Simulation summary

formula & space group & theory & result & measured \\
\hline
cubic IrSb3 & Im-3 & r2SCAN & energy above hull 0.0 meV/atom; cohesive energy 4.09 eV/atom; density 9.13 g/cm³; formation energy with spin-orbit coupling -0.391 eV/atom & density 9.35 g/cm³ (skutterudite, 298 K, X-ray density), formation enthalpy -182 kJ/mol (powder, high-temperature direct synthesis calorimetry) \\
monoclinic ordered SrSe0.25S0.75 & C2/m & r2SCAN+rVV10 & energy above hull 5 meV/atom; cohesive energy 4.92 eV/atom; density 3.90 g/cm³ & - \\
tetragonal K2AgMgF6 & P4/mmm & r2SCAN & energy above hull 29 meV/atom; cohesive energy 3.94 eV/atom; density 3.69 g/cm³ & - \\
SrAl2As2 & P63/mmc & r2SCAN & energy above hull 48 meV/atom; cohesive energy 3.76 eV/atom; density 3.91 g/cm³ & - \\